Computed values

Ca2PdIn3 (P63/mmc)
functional: r²SCAN
energy above hull: 59 meV/atom
cohesive energy: 3.20 eV/atom
states at Fermi level: 0.34 per eV per atom
unenhanced Sommerfeld coefficient: 4.80 mJ/(mol K²)
density: 6.16 g/cm³

monoclinic Ir4Zr7Y3 (No. 12)
functional: r²SCAN
energy above hull: 73 meV/atom
cohesive energy: 6.39 eV/atom
states at Fermi level: 0.85 per eV per atom
unenhanced Sommerfeld coefficient: 28.0 mJ/(mol K²)
density: 8.84 g/cm³
formation energy with spin-orbit coupling: -0.625 eV/atom

hexagonal Al3CuY3Ge2 (No. 189)
functional: r²SCAN
energy above hull: 0.0 meV/atom
cohesive energy: 4.60 eV/atom
states at Fermi level: 0.37 per eV per atom
unenhanced Sommerfeld coefficient: 7.92 mJ/(mol K²)
density: 5.23 g/cm³

LaRh6Si3Sb (P-6m2)
functional: r²SCAN
energy above hull: 76 meV/atom
cohesive energy: 5.69 eV/atom
states at Fermi level: 0.43 per eV per atom
unenhanced Sommerfeld coefficient: 11.0 mJ/(mol K²)
density: 9.20 g/cm³
formation energy with spin-orbit coupling: -0.855 eV/atom

Rh2HfGa (P4/mmm)
functional: r²SCAN
energy above hull: 84 meV/atom
cohesive energy: 5.92 eV/atom
states at Fermi level: 0.36 per eV per atom
unenhanced Sommerfeld coefficient: 3.36 mJ/(mol K²)
density: 12.29 g/cm³
formation energy with spin-orbit coupling: -0.897 eV/atom

tetragonal In2Pt2Ba (No. 139)
functional: r²SCAN
energy above hull: 71 meV/atom
cohesive energy: 4.36 eV/atom
states at Fermi level: 0.38 per eV per atom
unenhanced Sommerfeld coefficient: 4.45 mJ/(mol K²)
density: 9.95 g/cm³
formation energy with spin-orbit coupling: -0.681 eV/atom

tetragonal Pu3Fe2N6 (No. 139)
functional: r²SCAN
energy above hull: 0.0 meV/atom
cohesive energy: 5.34 eV/atom
states at Fermi level: 0.40 per eV per atom
unenhanced Sommerfeld coefficient: 10.3 mJ/(mol K²)
density: 11.88 g/cm³
formation energy with spin-orbit coupling: -1.010 eV/atom

CaYAg3 (Cmcm)
functional: r²SCAN
energy above hull: 72 meV/atom
cohesive energy: 3.20 eV/atom
states at Fermi level: 0.65 per eV per atom
unenhanced Sommerfeld coefficient: 7.65 mJ/(mol K²)
density: 6.29 g/cm³

monoclinic AgK5O (No. 15)
functional: r²SCAN
energy above hull: 64 meV/atom
cohesive energy: 1.86 eV/atom
states at Fermi level: 0.47 per eV per atom
unenhanced Sommerfeld coefficient: 7.77 mJ/(mol K²)
density: 1.76 g/cm³

monoclinic RuY6Te5 (No. 12)
functional: r²SCAN+rVV10
energy above hull: 0.0 meV/atom
cohesive energy: 5.19 eV/atom
states at Fermi level: 0.39 per eV per atom
unenhanced Sommerfeld coefficient: 11.2 mJ/(mol K²)
density: 6.05 g/cm³
formation energy with spin-orbit coupling: -1.406 eV/atom

rhombohedral Ag4LaCa2Ba (No. 166)
functional: r²SCAN
energy above hull: 38 meV/atom
cohesive energy: 2.96 eV/atom
states at Fermi level: 0.61 per eV per atom
unenhanced Sommerfeld coefficient: 11.52 mJ/(mol K²)
density: 5.80 g/cm³

monoclinic AgY6Te5 (No. 12)
functional: r²SCAN+rVV10
energy above hull: 3 meV/atom
cohesive energy: 4.84 eV/atom
states at Fermi level: 0.36 per eV per atom
unenhanced Sommerfeld coefficient: 10.2 mJ/(mol K²)
density: 6.16 g/cm³
formation energy with spin-orbit coupling: -1.359 eV/atom

monoclinic Pt8CoCr2 (No. 12)
functional: r²SCAN
energy above hull: 46 meV/atom
cohesive energy: 5.43 eV/atom
states at Fermi level: 0.91 per eV per atom
unenhanced Sommerfeld coefficient: 23.5 mJ/(mol K²)
density: 17.7 g/cm³
formation energy with spin-orbit coupling: -0.224 eV/atom

hexagonal CuYSi (No. 187)
functional: r²SCAN
energy above hull: 24 meV/atom
cohesive energy: 4.94 eV/atom
states at Fermi level: 0.51 per eV per atom
unenhanced Sommerfeld coefficient: 3.57 mJ/(mol K²)
density: 5.31 g/cm³

trigonal V3RbCl12 (No. 147)
functional: r²SCAN+U+rVV10
energy above hull: 93 meV/atom
states at Fermi level: 0.68 per eV per atom
unenhanced Sommerfeld coefficient: 25.4 mJ/(mol K²)
density: 2.20 g/cm³

rhombohedral Ti3CuNa3S8 (No. 166)
functional: r²SCAN
energy above hull: 69 meV/atom
cohesive energy: 4.32 eV/atom
states at Fermi level: 0.39 per eV per atom
unenhanced Sommerfeld coefficient: 13.7 mJ/(mol K²)
density: 3.08 g/cm³

La4Mg3Ge (P4/mmm)
functional: r²SCAN
energy above hull: 66 meV/atom
cohesive energy: 3.40 eV/atom
states at Fermi level: 0.91 per eV per atom
unenhanced Sommerfeld coefficient: 17.12 mJ/(mol K²)
density: 4.83 g/cm³

trigonal Co2Si3 (No. 164)
functional: r²SCAN
energy above hull: 60 meV/atom
cohesive energy: 5.06 eV/atom
states at Fermi level: 0.32 per eV per atom
unenhanced Sommerfeld coefficient: 3.75 mJ/(mol K²)
density: 5.81 g/cm³

orthorhombic PdHf4N2 (No. 63)
functional: r²SCAN
energy above hull: 27 meV/atom
cohesive energy: 6.93 eV/atom
states at Fermi level: 0.45 per eV per atom
unenhanced Sommerfeld coefficient: 7.49 mJ/(mol K²)
density: 13.32 g/cm³
formation energy with spin-orbit coupling: -1.340 eV/atom

rhombohedral ZnSr (No. 166)
functional: r²SCAN+rVV10
energy above hull: 0.0 meV/atom
cohesive energy: 2.01 eV/atom
states at Fermi level: 0.84 per eV per atom
unenhanced Sommerfeld coefficient: 3.96 mJ/(mol K²)
density: 3.75 g/cm³

monoclinic Pt4Pd3Fe (No. 12)
functional: r²SCAN
energy above hull: 27 meV/atom
cohesive energy: 5.11 eV/atom
states at Fermi level: 0.85 per eV per atom
unenhanced Sommerfeld coefficient: 15.92 mJ/(mol K²)
density: 16.13 g/cm³
formation energy with spin-orbit coupling: -0.144 eV/atom

Ag3CrTi3S8 (R-3m)
functional: r²SCAN
energy above hull: 78 meV/atom
cohesive energy: 4.34 eV/atom
states at Fermi level: 0.21 per eV per atom
unenhanced Sommerfeld coefficient: 7.5 mJ/(mol K²)
density: 4.61 g/cm³

hexagonal Sc4SnC2Bi (No. 187)
functional: r²SCAN
energy above hull: 0.0 meV/atom
cohesive energy: 5.39 eV/atom
states at Fermi level: 0.44 per eV per atom
unenhanced Sommerfeld coefficient: 8.24 mJ/(mol K²)
density: 5.95 g/cm³
formation energy with spin-orbit coupling: -0.776 eV/atom

cubic Au6SrBa12 (No. 204)
functional: r²SCAN
energy above hull: 32 meV/atom
cohesive energy: 2.97 eV/atom
states at Fermi level: 0.78 per eV per atom
unenhanced Sommerfeld coefficient: 35.0 mJ/(mol K²)
density: 5.44 g/cm³
formation energy with spin-orbit coupling: -0.505 eV/atom

MgPt (Pm-3m)
functional: r²SCAN
energy above hull: 31 meV/atom
cohesive energy: 4.58 eV/atom
states at Fermi level: 0.45 per eV per atom
unenhanced Sommerfeld coefficient: 2.14 mJ/(mol K²)
density: 11.81 g/cm³
formation energy with spin-orbit coupling: -0.840 eV/atom
lab value: MgPt (P213): formation enthalpy = -157 kJ/mol (at 298 K, by solution calorimetry)

Zr2BiAs (R-3m)
functional: r²SCAN
energy above hull: 101 meV/atom
cohesive energy: 5.00 eV/atom
states at Fermi level: 0.41 per eV per atom
unenhanced Sommerfeld coefficient: 3.84 mJ/(mol K²)
density: 8.30 g/cm³
formation energy with spin-orbit coupling: -0.856 eV/atom

monoclinic Sn3In2Mg3 (No. 5)
functional: r²SCAN
energy above hull: 149 meV/atom
cohesive energy: 2.46 eV/atom
states at Fermi level: 0.40 per eV per atom
unenhanced Sommerfeld coefficient: 7.52 mJ/(mol K²)
density: 5.47 g/cm³
formation energy with spin-orbit coupling: 0.002 eV/atom

cubic Al5ZnS8 (No. 216)
functional: r²SCAN
energy above hull: 65 meV/atom
cohesive energy: 4.20 eV/atom
states at Fermi level: 0.17 per eV per atom
unenhanced Sommerfeld coefficient: 5.5 mJ/(mol K²)
density: 3.01 g/cm³

tetragonal Pd5NbAs (No. 123)
functional: r²SCAN
energy above hull: 55 meV/atom
cohesive energy: 4.63 eV/atom
states at Fermi level: 0.64 per eV per atom
unenhanced Sommerfeld coefficient: 10.64 mJ/(mol K²)
density: 10.38 g/cm³

monoclinic Pd2Ni2Ti2ZrAs4 (No. 6)
functional: r²SCAN
energy above hull: 37 meV/atom
cohesive energy: 4.78 eV/atom
states at Fermi level: 0.20 per eV per atom
unenhanced Sommerfeld coefficient: 5.2 mJ/(mol K²)
density: 7.62 g/cm³

LaMg4Co (Pmma)
functional: r²SCAN
energy above hull: 100 meV/atom
cohesive energy: 2.59 eV/atom
states at Fermi level: 0.46 per eV per atom
unenhanced Sommerfeld coefficient: 6.42 mJ/(mol K²)
density: 3.60 g/cm³

orthorhombic Sn5Ca3 (No. 63)
functional: r²SCAN
energy above hull: 47 meV/atom
cohesive energy: 3.37 eV/atom
states at Fermi level: 0.36 per eV per atom
unenhanced Sommerfeld coefficient: 6.80 mJ/(mol K²)
density: 5.23 g/cm³
formation energy with spin-orbit coupling: -0.552 eV/atom